First-principles data

crystal  space group  case  measured  method  remark  result
argutite (germanium(IV) oxide) (GeO2)  -  at 12 GPa  GeO2 (crII, P42/mnm) at ambient pressure: heat capacity 50.166 J/(mol K) (298.15 K); GeO2 (rutile, P42/mnm) at ambient pressure: linear thermal expansion coefficient 1.7 10⁻⁶/K (along c, 298 K), Grüneisen parameter 1.166 (293 K, thermal, from Hill average bulk modulus, ultrasonic pulse); GeO2 (tetragonal, P42/mnm) at ambient pressure: linear thermal expansion coefficient 4.51 10⁻⁶/K (300 K, directional average), linear thermal expansion coefficient 7.01 10⁻⁶/K (in the basal plane, 300 K)  DFT-PBEsol  -  minimum optical phonon frequency ω_min at the Γ point (imaginary modes negative) 126.8 1/cm; orientation-averaged linear thermal expansion coefficient αL(300 K) 3.585 10⁻⁶/K; CTE perpendicular to c at 300 K 3.933 10⁻⁶/K; CTE ∥ c at 300 K 2.888 10⁻⁶/K; Grüneisen parameter at 300 K 1.004; molar heat capacity at constant pressure and 300 K 50.25 J/(mol K)
Ba  Im-3m  -  linear thermal expansion coefficient 18.4 10⁻⁶/K, Grüneisen parameter 0.9 (298 K, approximate), heat capacity 28.1 J/(mol K) (298 K), standard entropy 63 J/(mol K) (298 K)  PET-OMAD-S (machine-learned potential)  -  orientation-averaged linear thermal expansion coefficient αL(300 K) 36.79 10⁻⁶/K; Grüneisen parameter at 300 K 1.072; molar heat capacity at constant pressure and 300 K 25.69 J/(mol K); standard entropy at 298.15 K 63.05 J/(mol K)
hcp Sr  P63/mmc  -  Sr (α, Fm-3m): standard entropy 52.3 J/(mol K) (298 K)  DFT-PBEsol  -  standard entropy at 298.15 K 54.57 J/(mol K)
NaAlSiO4  No. 82  -  NaAlSiO4 (nephelite, P63): standard entropy 29.72 cal/(mol K) (298.15 K)  a learned potential, harmonic, on a structure that the potential relaxed and DFT didn't  -  edge ratio ν_high/ν_low of the lowest-lying vibrational band gap predicted by an ML potential (1 for a gapless spectrum) 1.02; EZP (ML potential) 88.9 meV per atom; harmonic lattice entropy at 298 K from ML force field phonons 117.6 J/(mol K)
rock-salt CaSe  Fm-3m  -  heat capacity 11.5 cal/(mol K) (298.15 K), standard entropy 66.94 J/(mol K)  PET-OMAD-S (machine-learned potential)  -  orientation-averaged linear thermal expansion coefficient αL(300 K) 15.11 10⁻⁶/K; Grüneisen parameter at 300 K 1.402; molar heat capacity at constant pressure and 300 K 48.54 J/(mol K); standard entropy at 298.15 K 70.66 J/(mol K)
rock-salt titanium(III) nitride (TiN)  -  -  linear thermal expansion coefficient 9.35 10⁻⁶/K (cubic), heat capacity 37.1 J/(mol K) (B1, 298.15 K), standard entropy 30.3 J/(mol K) (298 K)  DFT-PBEsol  -  orientation-averaged linear thermal expansion coefficient αL(300 K) 6.523 10⁻⁶/K; Grüneisen parameter at 300 K 1.784; molar heat capacity at constant pressure and 300 K 37.22 J/(mol K); standard entropy at 298.15 K 29.38 J/(mol K)
CsBiOSe  No. 129  -  -  PBEsol, harmonic  -  upper edge divided by lower edge of the lowest-frequency gap in the PBEsol phonon spectrum (1 if none) 1.08; PBEsol zero-point energy 25.1 meV per atom; phonon entropy at 298 K calculated with the PBEsol functional 182.0 J/(mol K); harmonic Cv(298 K) from PBEsol 94.0 J/(mol K)
B1 tantalum(IV) carbide (TaC)  -  -  linear thermal expansion coefficient 6.7 10⁻⁶/K (cubic), heat capacity 36.85 J/(mol K) (B1, 300 K, stoichiometric TaC1.00), standard entropy 10.1 cal/(mol K) (S(298.15 K) - S(0 K))  DFT-PBEsol  -  orientation-averaged linear thermal expansion coefficient αL(300 K) 5.322 10⁻⁶/K; Grüneisen parameter at 300 K 1.978; molar heat capacity at constant pressure and 300 K 37.28 J/(mol K); standard entropy at 298.15 K 41.44 J/(mol K)
scandium monoselenide (ScSe)  No. 194  -  -  PET-OMAD, harmonic (on a structure that the potential relaxed and DFT didn't)  -  edge ratio ν_high/ν_low of the lowest-lying vibrational band gap predicted by an ML potential (1 for a gapless spectrum) 1; EZP (ML potential) 31.2 meV per atom; harmonic lattice entropy at 298 K from ML force field phonons 65.6 J/(mol K); harmonic phonon heat capacity at 298 K calculated with a machine-learned potential 47.0 J/(mol K)
LiPb2O2Cl  No. 8  -  -  r2SCAN+rVV10, harmonic  -  upper-to-lower edge frequency ratio of the lowest phonon band gap (r2SCAN, 1 if no gap) 1.36; phonon zero-point energy computed with the r2SCAN functional 43.4 meV per atom; S_vib(298 K, r2SCAN) 190.8 J/(mol K)
M'-yttrium orthotantalate (YTaO4)  -  -  standard entropy 115.6 J/(mol K) (M' monoclinic, powder, 298 K, cryogenic heat capacity measurements); YTaO4 (C2/c): linear thermal expansion coefficient 10 10⁻⁶/K (polycrystal, 298 to 1673 K, push-rod dilatometry)  DFT-PBEsol  -  minimum optical phonon frequency ω_min at the Γ point (imaginary modes negative) 119.7 1/cm; orientation-averaged linear thermal expansion coefficient αL(300 K) 7.639 10⁻⁶/K; Grüneisen parameter at 300 K 1.329; molar heat capacity at constant pressure and 300 K 114.96 J/(mol K); standard entropy at 298.15 K 114.12 J/(mol K)
B1 yttrium(III) nitride (YN)  -  -  heat capacity 39.3 J/(mol K) (298 K), standard entropy 37.67 J/(mol K) (298 K)  PET-OMAD-S (machine-learned potential)  -  orientation-averaged linear thermal expansion coefficient αL(300 K) 9.231 10⁻⁶/K; Grüneisen parameter at 300 K 1.831; molar heat capacity at constant pressure and 300 K 42.16 J/(mol K); standard entropy at 298.15 K 42.86 J/(mol K)
perovskite potassium zinc trifluoride (KZnF3)  -  -  linear thermal expansion coefficient 15 10⁻⁶/K (295 K, X-ray diffraction)  DFT-PBE  -  minimum optical phonon frequency ω_min at the Γ point (imaginary modes negative) 115.4 1/cm; orientation-averaged linear thermal expansion coefficient αL(300 K) 16.30 10⁻⁶/K; Grüneisen parameter at 300 K 1.296; molar heat capacity at constant pressure and 300 K 116.25 J/(mol K); standard entropy at 298.15 K 155.45 J/(mol K)
intermetallic Ir3RhAl4  No. 229  -  -  PET-OMAD-S (machine-learned potential)  -  orientation-averaged linear thermal expansion coefficient αL(300 K) 8.593 10⁻⁶/K; Grüneisen parameter at 300 K 2.024; molar heat capacity at constant pressure and 300 K 181.12 J/(mol K); standard entropy at 298.15 K 213.84 J/(mol K)
TiNF  Pmmn  -  -  a learned potential, harmonic, on a structure that the potential relaxed and DFT didn't  -  edge ratio ν_high/ν_low of the lowest-lying vibrational band gap predicted by an ML potential (1 for a gapless spectrum) 1; EZP (ML potential) 70.5 meV per atom; harmonic lattice entropy at 298 K from ML force field phonons 52.8 J/(mol K)
CuAl2SiP4  I-42m  -  -  a learned potential, quasi-harmonic to first order, at constant pressure, on a structure that the potential relaxed and DFT didn't  -  constant-pressure heat capacity at 300 K from a machine-learning potential 168.0 J/(mol K)
La2CF  No. 164  at: A  -  a learned potential, harmonic, on a structure that the potential relaxed and DFT didn't  -  edge ratio ν_high/ν_low of the lowest-lying vibrational band gap predicted by an ML potential (1 for a gapless spectrum) 1.05; EZP (ML potential) 37.6 meV per atom; harmonic lattice entropy at 298 K from ML force field phonons 123.2 J/(mol K); frequency of the lowest phonon branch at A calculated with a machine-learned force field (negative values denote imaginary frequencies) 4 1/cm
tin silicide SnSi3  No. 160  -  -  PET-OMAD-S (machine-learned potential)  -  minimum optical phonon frequency ω_min at the Γ point (imaginary modes negative) 63.19 1/cm; orientation-averaged linear thermal expansion coefficient αL(300 K) 3.999 10⁻⁶/K; CTE perpendicular to c at 300 K 2.955 10⁻⁶/K; CTE ∥ c at 300 K 6.087 10⁻⁶/K; Grüneisen parameter at 300 K 0.544; molar heat capacity at constant pressure and 300 K 86.08 J/(mol K)
elemental tantalum (Ta)  No. 229  at 16 GPa  Ta (Im-3m) at ambient pressure: Grüneisen parameter 1.75 (293 K, from expansion); Ta (bcc, Im-3m) at ambient pressure: linear thermal expansion coefficient 6.5 10⁻⁶/K (293 K), heat capacity 25 J/(mol K) (293 K), standard entropy 41 J/(mol K) (298 K)  DFT-PBEsol  -  orientation-averaged linear thermal expansion coefficient αL(300 K) 5.113 10⁻⁶/K; Grüneisen parameter at 300 K 1.622; molar heat capacity at constant pressure and 300 K 25.09 J/(mol K); standard entropy at 298.15 K 38.27 J/(mol K)
intermetallic TiCuAl  No. 107  -  -  DFT-PBEsol  -  minimum optical phonon frequency ω_min at the Γ point (imaginary modes negative) 186.1 1/cm; orientation-averaged linear thermal expansion coefficient αL(300 K) 11.43 10⁻⁶/K; CTE perpendicular to c at 300 K 12.95 10⁻⁶/K; CTE ∥ c at 300 K 8.387 10⁻⁶/K; Grüneisen parameter at 300 K 1.669; molar heat capacity at constant pressure and 300 K 70.59 J/(mol K)
BAlN2  No. 115  -  -  PET-OMAD-S (machine-learned potential)  -  minimum optical phonon frequency ω_min at the Γ point (imaginary modes negative) 406.6 1/cm; orientation-averaged linear thermal expansion coefficient αL(300 K) 3.308 10⁻⁶/K; CTE perpendicular to c at 300 K 5.515 10⁻⁶/K; CTE ∥ c at 300 K -1.107 10⁻⁶/K; Grüneisen parameter at 300 K 0.956; molar heat capacity at constant pressure and 300 K 52.68 J/(mol K)
zinc-blende ZnS  -  -  linear thermal expansion coefficient 6.6 10⁻⁶/K (zinc blende, 298 K), Grüneisen parameter -0.14 (zincblende, low-temperature limit, from thermal expansion), heat capacity 11 cal/(mol K) (sphalerite, 298 K), standard entropy 57.7 J/(mol K) (sphalerite, 298.15 K)  DFT (LDA)  -  orientation-averaged linear thermal expansion coefficient αL(300 K) 5.988 10⁻⁶/K; Grüneisen parameter at 300 K 0.782; molar heat capacity at constant pressure and 300 K 44.82 J/(mol K); standard entropy at 298.15 K 57.08 J/(mol K)
radium barium hafnium oxide RaBaHf2O6  No. 225  -  -  PBEsol, harmonic, at constant volume  -  harmonic Cv(298 K) from PBEsol 210 J/(mol K)
Li2MgPb  Fm-3m  -  -  DFT (LDA)  -  minimum optical phonon frequency ω_min at the Γ point (imaginary modes negative) 136.7 1/cm; orientation-averaged linear thermal expansion coefficient αL(300 K) 30.87 10⁻⁶/K; Grüneisen parameter at 300 K 1.617; molar heat capacity at constant pressure and 300 K 94.64 J/(mol K); standard entropy at 298.15 K 128.88 J/(mol K)
dipotassium sodium aluminum hexafluoride (K2NaAlF6)  No. 225  -  -  PBEsol, quasi-harmonic to first order, at constant pressure, with the electrons' part, if any  -  molar heat capacity Cp at 300 K using the PBEsol functional 225 J/(mol K)
AuCu3-type YPt3  -  -  -  DFT-PBEsol  -  minimum optical phonon frequency ω_min at the Γ point (imaginary modes negative) 124.0 1/cm; orientation-averaged linear thermal expansion coefficient αL(300 K) 9.581 10⁻⁶/K; Grüneisen parameter at 300 K 2.335; molar heat capacity at constant pressure and 300 K 100.04 J/(mol K); standard entropy at 298.15 K 155.60 J/(mol K)
rock-salt rubidium hydride (RbH)  -  -  -  DFT-PBE  doubtful  orientation-averaged linear thermal expansion coefficient αL(300 K) 42.73 10⁻⁶/K; Grüneisen parameter at 300 K 1.221; molar heat capacity at constant pressure and 300 K 41.78 J/(mol K); standard entropy at 298.15 K 64.68 J/(mol K)
thallium actinium fluoride TlAcF6  No. 148  temperature: 300  -  PET-MAD, anharmonic (SCPH), at 300 K (on a structure that the potential relaxed and DFT didn't)  -  SCPH atomic volume at 300 K using a machine learning interatomic potential 13.40 Å3/atom; vibrational entropy at 300 K by SCPH in a learned potential 229.6 J/(mol K)
Ba2SeS  No. 123  -  -  PET-OMAD-S (machine-learned potential)  -  orientation-averaged linear thermal expansion coefficient αL(300 K) 16.31 10⁻⁶/K; Grüneisen parameter at 300 K 1.664; molar heat capacity at constant pressure and 300 K 99.64 J/(mol K); standard entropy at 298.15 K 174.44 J/(mol K)
MoO(P2O7)  P1  -  -  PBEsol, harmonic, at constant volume  -  harmonic Cv(298 K) from PBEsol 177 J/(mol K)
manganese platinum oxide MnPt3O6  No. 65  -  -  PBEsol, harmonic  -  ω_upper/ω_lower for the first phonon band gap (PBEsol, 1 if none) 1; PBEsol zero-point energy 69.2 meV per atom; phonon entropy at 298 K calculated with the PBEsol functional 191 J/(mol K); harmonic Cv(298 K) from PBEsol 186 J/(mol K)
thorium vanadium boride ThVB4  No. 65  -  -  PBEsol, quasi-harmonic to first order, at constant pressure, with the electrons' part, if any  -  molar heat capacity Cp at 300 K using the PBEsol functional 101.4 J/(mol K)